{"formula": "β-plumbous fluoride", "xc": "GGA-PBE", "lowest optical-branch frequency at the BZ center (negative for an imaginary mode) [cm⁻¹]": 137.4}
{"formula": "hafnon (hafnium(IV) silicate)", "xc": "HSE", "net spin moment [μB/atom]": 0.00}
{"formula": "Sc₃MgNi₂Si₄", "sg": "Cm", "xc": "r²SCAN", "G-modulus [GPa]": 61, "tensile modulus [GPa]": 157}
{"formula": "AuAg₂Sn", "sg": "P3m1", "xc": "RPBE", "E_f [eV atom⁻¹]": 0.05}
{"formula": "hexagonal lanthanum oxysulphide", "case": "+2.4% biaxial strain in (0001), no Poisson relaxation", "xc": "GGA-PBEsol", "effective mass of electrons [m_e]": 0.94}
{"formula": "chromic fluoride", "sg": "R3̄c", "xc": "DFT-LDA", "largest on-site spin moment [Bohr magnetons]": 2.706, "measured": "ordered moment = 3 μB (for Cr, 4.2 K)"}
{"formula": "Li₂UCl₆", "sg": "P3̄1m", "xc": "r²SCAN", "E_f [eV atom⁻¹]": -2.11}
{"formula": "Sc2InN3", "sg": "P-3m1", "xc": "optB88-vdW", "calculated minimum direct band gap [eV]": 2.147}
{"formula": "TiMoN2", "sg": "P-6m2", "xc": "PET-OMat-S (machine-learned potential)", "average volume per atom [Å³/atom]": 9.9}
{"formula": "ordered Na₀.₅Li₀.₅VO₃", "sg": "C2/c", "xc": "r2SCAN+U", "average volume per atom [Å³/atom]": 12.5, "measured": "volume = 13.27 Å³/atom (diffraction)"}
{"formula": "Sc7Zr6B16", "sg": "R-3m", "xc": "r²SCAN", "theoretical density [g/cm3]": 4.69, "decomposition energy (negative if stable) [meV atom⁻¹]": 10, "cohesive energy [eV atom⁻¹]": 6.41, "DOS at EF [per eV per atom]": 0.31}
{"formula": "Li2CN2", "sg": "I4/mmm", "case": "+1.8% shear strain between [100] and [001]", "xc": "GGA-PBEsol", "lowest optical-branch frequency at the BZ center (negative for an imaginary mode) [cm⁻¹]": 284.7, "κph(300 K) perpendicular to the c axis [W m-1 K-1]": 16.79}
{"formula": "ZnTe, doped with 10^19 cm⁻³ P, grown at 800 °C with anion share 0.35", "xc": "r2SCAN", "log10 of the hole concentration in cm⁻³": 19.00, "acceptor ionization energy [eV]": 0.0447, "supersaturation in energy terms [eV]": -0.483}
{"formula": "moissanite-6H (carborundum)", "case": "+0.8% [0001] uniaxial strain", "xc": "GGA-PBEsol", "lowest optical-branch frequency at the BZ center (negative for an imaginary mode) [cm⁻¹]": 139.3, "direction-averaged lattice contribution to the thermal conductivity at 300 K [W m-1 K-1]": 343.7, "κph(300 K) perpendicular to the c axis [W m-1 K-1]": 390.9, "c-axis lattice thermal conductivity at 300 K [W m-1 K-1]": 249.3, "mean phonon thermal conductivity κph at 300 K, excluding phonon-isotope scattering [W m-1 K-1]": 387.4, "measured": "unstrained SiC (6H, P63mc): thermal conductivity = 4.9 W/(cm K) (298 K), thermal conductivity = 490 W/(m K) (single crystal, in the basal plane, 300 K, high purity), thermal conductivity = 273 W/(m K) (single crystal, along c, 300 K, semi-insulating)"}
{"formula": "ZrTa2Tc2Os", "sg": "Cmmm", "xc": "r²SCAN", "net spin moment [μB/atom]": 0.00}
{"formula": "β-tridymite silicon(IV) oxide", "xc": "GGA-PBE", "E_f [eV atom⁻¹]": -2.77, "measured": "SiO2 (alpha quartz, P3121): formation enthalpy = -910.94 kJ/mol"}
{"formula": "KBa2BiO", "sg": "Cmcm", "xc": "r²SCAN", "net spin moment [μB/atom]": 0.00}
{"formula": "Tl₄Te₃", "sg": "I4̄3d", "xc": "r2SCAN+rVV10", "average volume per atom [Å³/atom]": 31.9}
{"formula": "rock-salt BaO", "sg": "Fm-3m", "xc": "SCAN", "hole effective mass mh* harmonically averaged over directions [m_e]": 0.986}
{"formula": "BaFeO3", "sg": "R3m", "xc": "r²SCAN", "maximum local moment m_max [Bohr magnetons]": 3.61, "saturation magnetization [T]": 0.27, "measured": "BaFeO3 (cubic perovskite, Pm-3m): saturation moment per atom = 0.7 μB (powder, in a saturating field, magnetisation)"}
{"formula": "9R-barium manganese trioxide", "xc": "r2SCAN+U", "maximum local moment m_max [Bohr magnetons]": 2.57, "saturation magnetization [T]": 0.00, "energy gain of the FM state over the most stable alternative spin configuration [meV per magnetic atom]": -64, "measured": "BaMnO3 (hexagonal, P63/mmc): ordered moment = 3 μB (for Mn, 1.8 K)"}
{"formula": "Ti₂Cu", "sg": "I4/mmm", "xc": "vdW-DF-C09", "N(E) within ~0.2 eV of EF [states/eV per atom]": 0.589, "mean Fermi velocity ⟨vF⟩ [10⁵ m/s]": 3.250}
{"formula": "Ga₃P₂As", "sg": "I4̄m2", "xc": "GGA-PBEsol", "calculated bandgap energy [eV]": 1.28}
{"formula": "boron nitride", "sg": "F4̄3m", "xc": "TPSS", "effective mass of electrons [m_e]": 0.37}